First-principles data

2H-copper gallium oxide (#194), +1% uniaxial strain along [0001] / mBJ / theoretical lowest direct bandgap 2.487 eV [expt.: unstrained CuGaO2 (Pna21): band gap = 1.47 eV (powder, diffuse reflectance absorption edge)]